First-principles data

Task: estimate the HSE result for an Al_Zr center in Cu2ZrTe3 in C2/m, #12.
Answer: acceptor level (0/-1) above E_v 0.02 eV and acceptor level (0/-1) below E_c 0.28 eV

Q: What does r²SCAN+D3(BJ) give for the (10-10) surface of GaAl5 in P-3m1 (9.9 Å film)?
A: The work function φ is 4.24 eV.

Task: estimate the r²SCAN with HSE06's shift result for amorphous Ti71Nb24La5 oxide (remark: a learned potential made the glass).
Answer: computed optical band gap E_g from the Tauc plot 4.071 eV and optical constant n at 633 nm 2.362

Task: estimate the r²SCAN result for inverse perovskite Sc3InN.
Answer: E_form -1.27 eV atom⁻¹

Task: estimate the r²SCAN, corrected for spin-orbit coupling result for Ba2CuTeO6 in C2/m, #12.
Answer: E_form -2.00 eV atom⁻¹

Q: What does r²SCAN give for Sc8CoAg2 in Cm, #8?
A: The magnetization M is 0.09 μB per atom.

Task: estimate the r²SCAN result for BaSeF in C2/m, #12.
Answer: energy width ΔE of the transparent range above the lowest plasmon resonance 0.92 eV, hyperbolic bandwidth 1.41 eV, chroma C* 11, lightness in CIE L*a*b* colour space 30, CIELAB red–green component -1 and CIELAB yellow-blue coordinate b* -10

Task: estimate the r²SCAN+rVV10 result for ReTe2 in P-1, #2.
Answer: 24 component of the elastic stiffness tensor in Voigt notation -0.7 GPa, 25 component of the elastic stiffness tensor in Voigt notation -0.6 GPa, 26 component of the elastic stiffness tensor in Voigt notation 3.4 GPa, 34 component of the elastic stiffness tensor in Voigt notation 1.3 GPa, 35 component of the elastic stiffness tensor in Voigt notation 0.5 GPa and 36 component of the elastic stiffness tensor in Voigt notation -0.2 GPa

Q: What does r²SCAN with HSE06 band edges give for Ba on SiGe(001)?
A: The n-type Schottky barrier is 0.507 eV and the p-type Schottky barrier is 0.528 eV.

Task: estimate the r²SCAN result for YPt2Ag in I4/mmm, #139.
Answer: ⟨q_Bader⟩(Y) 1.80 e, ⟨q_Bader⟩(Pt) -0.87 e and ⟨q_Bader⟩(Ag) -0.05 e

Q: What does r²SCAN give for Mg2Cu4Zn3 in C2/m, #12?
A: The zz component of the Mg electric-field-gradient tensor in its principal axis system is -0.36 ×10²¹ V/m², the EFG asymmetry parameter η at the Mg site is 0.54, the Mg NQCC (absolute value) is 1.71 MHz and the highest ν_NQR(Mg) is 0.489 MHz.

Q: What does r²SCAN give for Co3Ni2Rh2 in C2/m?
A: The resistivity × MFP, worst axis is 11.6 ×10⁻¹⁶ Ω m² and the spin polarization of the current is 38 %.

Q: What does r²SCAN + spin-orbit coupling give for ordered Ga0.5Al1.5O3 in P-1, #2?
A: The electronic band gap at the r2SCAN+SOC level is 4.65 eV.
In experiments on Ga0.5Al1.5O3 (alloy, R-3c), the band gap is 7.88 eV (film, XPS energy-loss onset).

Task: estimate the r²SCAN result for Pt4AlGa3Ge4 in P-43m, #215 (+2% uniaxial strain along [001], other dimensions held).
Answer: lowest ω_opt(Γ) (< 0 if imaginary) 81.15 cm⁻¹

Q: What does r²SCAN+rVV10 give for HfO2(001) (P42/nmc) with a LiCl(100) (Fm-3m) overlayer?
A: The work of separation is 1.09 J m-2, the shortest distance across the interface is 1.90 Å and the interface dipole (ID) is -0.921 eV.

Task: estimate the r²SCAN+U result for the (010) facet of Zn2WO4 in C2/c, #15 (2 O termination above 2 Zn).
Answer: computed surface band gap 1.48 eV

Q: What does r²SCAN give for Cm2AsS in R-3m, #166?
A: The largest local spin moment inside an integration sphere is 6.76 μB.

Task: estimate the r²SCAN result for MnFe7 in I4/mmm, #139.
Answer: free-carrier plasma energy without interband screening 5.21 eV, first (lowest) plasmon energy 7.00 eV, solar absorptivity of the opaque material 39 %, daylight transmission at 10 nm thickness 29 %, spectral extent of optical hyperbolicity 0.00 eV and avg. Im ε_inter for λ from 800 to 2500 nm 25

Q: What does HSE give for As on Ge's site in SrMgGe in Pnma (remark: further charges may be stable)?
A: The donor level (+1/0) above E_v is 0.39 eV and the donor level (+1/0) below E_c is 0.00 eV.

Q: What does r²SCAN give for ErYO2(CN2) in P3m1?
A: The electron effective mass m* is 0.76 mₑ.

Q: What does r²SCAN+rVV10 give for the (100) surface of La6P3SeS2 in C2/m (ending in La2PS over La2PSe)?
A: The isotropic part of the surface stress tensor (positive for tension) is 1.2 N/m.

Q: What does r²SCAN and r²SCAN+rVV10 give for AlSbSe3 in Cmc21, #36?
A: The static relative permittivity is 21.2.

Task: estimate the r²SCAN result for WPd6Pt in Amm2.
Answer: L* (CIELAB colour) 83, CIELAB a* (+ red, − green) -1, yellowness (b*) 1 and chroma (C*_ab) 1

Q: What does AM05 give for Y2Ni2Sn in Immm, #71?
A: The E_form is -0.60 eV atom⁻¹.